{"compound": "FeBiSbO6", "space_group": "P312", "method": "r²SCAN+U", "phonon free energy F_ph(50 K) [meV per atom]": 62, "phonon free energy F_ph(100 K) [meV per atom]": 60, "phonon free energy F_ph(200 K) [meV per atom]": 50, "phonon free energy F_ph(298 K) [meV per atom]": 33, "phonon free energy F_ph(600 K) [meV per atom]": -57, "phonon free energy F_ph(1000 K) [meV per atom]": -232}
{"compound": "sodalite-type Al6Ca4O12Te", "method": "DFT-r2SCAN", "Al quadrupolar coupling constant C_Q (absolute value) [MHz]": 3.77, "highest ν_NQR(Al) [MHz]": 1.13, "main component V_zz of the EFG tensor at O [×10²¹ V/m²]": 2.35, "O-site field-gradient asymmetry parameter": 0.49, "O quadrupolar coupling constant C_Q (absolute value) [MHz]": 1.45, "highest ν_NQR(O) [MHz]": 0.418}
{"compound": "half-Heusler PtTiGe", "system": "-0.75% axial strain in the [110] direction", "method": "DFT-r2SCAN", "mean atomic volume [Å³/atom]": 17.5}
{"compound": "ZnPtTeO6", "space_group": "P-31c", "method": "r²SCAN shifted to the HSE06 gap", "photon energy at which the direct absorption coefficient reaches 1 μm⁻¹ [eV]": 4.04, "calculated optical absorption onset relative to E_g [eV]": 0.72, "photon energy at which the direct absorption coefficient reaches 10 μm⁻¹ [eV]": 4.36, "589 nm absorption coefficient due to k-conserving transitions [per μm]": 0.00, "ideal solar cell efficiency for a 0.5 μm thick absorber with direct absorption only [%]": 0.0}
{"compound": "Zr2Ta3NbN2", "space_group": "P4mm", "system": "-1.6% biaxial strain in the (001) plane", "method": "PET-OMat-S (machine-learned potential)", "mean atomic volume [Å³/atom]": 15.2}
{"compound": "SnCu3", "space_group": "I4/mmm", "method": "DFT-r2SCAN", "K_0 [GPa]": 127, "observed": "SnCu3 (Pmmn): bulk modulus 113.8 GPa (ultrasonic pulse-echo)"}
{"compound": "Sc2RuSi2", "space_group": "C2/m", "system": "(001) surface, ending in Sc over Si", "method": "DFT-r2SCAN", "γ_surf [J/m²]": 1.55}
{"compound": "InZnBa2", "space_group": "P4/mmm", "method": "DFT-r2SCAN", "imaginary dielectric function ε_2 (interband only) at 3 eV": 3.7, "imaginary dielectric function ε_2 (interband only) at 5 eV": 3.4}
{"compound": "TaYBa2O6", "space_group": "I4/m", "system": "Ta-site vacancy, in the growth limit that most favours this defect", "method": "r²SCAN with HSE06 band edges", "remark": "further charges may be stable", "formation energy E_f of the defect with charge -3 for a Fermi level at the top of the valence band [eV]": 12.79, "formation energy E_f of the defect with charge -5 for a Fermi level at the top of the valence band [eV]": 16.78}
{"compound": "GaLiGeO4", "space_group": "R-3", "method": "DFT-r2SCAN", "√⟨u²⟩ per Cartesian component for Li at 0 K [Å]": 0.079, "√⟨u²⟩ per Cartesian component for Ga at 0 K [Å]": 0.039, "√⟨u²⟩ per Cartesian component for Ge at 0 K [Å]": 0.036, "√⟨u²⟩ per Cartesian component for O at 0 K [Å]": 0.059}
{"compound": "Ta8Ag7NaO24", "space_group": "Pm", "method": "DFT-r2SCAN", "mass per unit volume [g/cc]": 8.97, "energy relative to competing phases [meV per atom]": 1, "E_coh [eV atom⁻¹]": 6.14}
{"compound": "Zr3C2", "space_group": "P-3m1", "method": "DFT-HSE06", "lowest q = 0 optical phonon frequency ν_opt (minus sign if imaginary) [cm^-1]": 121.2}
{"compound": "PuBr3-type DyCl3(001) with a rhombohedral LaCuO2(01-12) overlayer", "method": "r²SCAN+rVV10", "ideal work of separation (W_sep) [J/m²]": 0.818, "minimum distance across the interface d_min [Å]": 2.34, "interface dipole (ID) [eV]": -2.30}
{"compound": "SrSnP2O8", "space_group": "C2/c", "system": "Li substituting for Sr", "method": "r²SCAN with HSE06 band edges", "remark": "further charges may be stable", "E_ZPL (electron capture, initial charge 0) [eV]": 4.17, "relaxation energy E_rel (electron capture, initial charge 0) [eV]": 1.45, "average phonon energy for electron capture in charge state 0 [meV]": 86, "lower bound on the electron–phonon coupling strength (Huang–Rhys S) for electron capture at defect charge 0": 16.9, "classical electron capture barrier for charge state 0 [eV]": 1.27, "vertical emission energy for radiative electron capture by the 0 state [eV]": 2.72}
{"compound": "Mg9Si5", "space_group": "P63/m", "system": "holes", "method": "HSE06 + SOC", "peak relaxation-time-normalized power factor at 300 K [×10¹⁰ W/(m K² s)]": 16, "peak relaxation-time-normalized power factor at 600 K [×10¹⁰ W/(m K² s)]": 45}
{"compound": "NiMgRb2F6", "space_group": "P4/mmm", "method": "r²SCAN+U", "Mg quadrupolar coupling constant C_Q (absolute value) [MHz]": 0.126, "highest ν_NQR(Mg) [MHz]": 0.038, "main component V_zz of the EFG tensor at Ni [×10²¹ V/m²]": 0.066, "Ni-site field-gradient asymmetry parameter": 0.00, "Ni quadrupolar coupling constant C_Q (absolute value) [MHz]": 0.259, "highest ν_NQR(Ni) [MHz]": 0.130}
{"compound": "Li2PtH6", "space_group": "Fm-3m", "method": "DFT (LDA)", "E_form [eV atom⁻¹]": -0.52}
{"compound": "Ba2Lu2O5", "space_group": "P4/mmm", "system": "holes", "method": "r²SCAN + SOC", "thermoelectric power at 300 K and a carrier density of 1e+18 cm⁻³ [μV K⁻¹]": 674, "thermoelectric power at 300 K and a carrier density of 1e+19 cm⁻³ [μV K⁻¹]": 476, "thermoelectric power at 300 K and a carrier density of 1e+20 cm⁻³ [μV K⁻¹]": 282, "thermoelectric power at 300 K and a carrier density of 1e+21 cm⁻³ [μV K⁻¹]": 114}
{"compound": "VPd6Sb", "space_group": "Fm-3m", "method": "DFT-r2SCAN", "G [GPa]": 66, "Young's modulus [GPa]": 175}
{"compound": "Al10Ta", "space_group": "Fd-3m", "method": "DFT-r2SCAN", "Fermi-level density of states [per eV per atom]": 0.37}
{"compound": "SnInY4C2(11-20) surface", "space_group": "P-6m2", "system": "thickness t = 5.4 Å", "method": "DFT-HSE06", "density of states within about 0.2 eV of the Fermi energy [states/eV per atom]": 0.156}
{"compound": "BN", "space_group": "F-43m", "system": "C on B's site next to a vacancy of N", "method": "DFT-HSE06", "remark": "C_B–v_N can rearrange into a lower defect; v_N can rearrange into a lower defect", "E_bind (p-type limit, E_F = E_v, > 0 is attractive) [eV]": -1.21, "E_bind (E_F = E_v + E_g/2, > 0 is attractive) [eV]": 0.26, "E_bind (neutral defects, > 0 is attractive) [eV]": 3.53}
{"compound": "beta-Nb2C", "method": "HISS", "density of states within about 0.2 eV of the Fermi energy [states/eV per atom]": 0.299}
{"compound": "HgLiCsS2", "space_group": "Cmme", "system": "at a temperature of 300 K", "method": "r²SCAN+rVV10", "cubic anharmonic force as a percentage of the harmonic force at classical thermal displacements": 25, "four-phonon percentage of the total scattering rate of heat-carrying phonons": 19, "percentage contribution of tunneling to thermal conductivity": 9}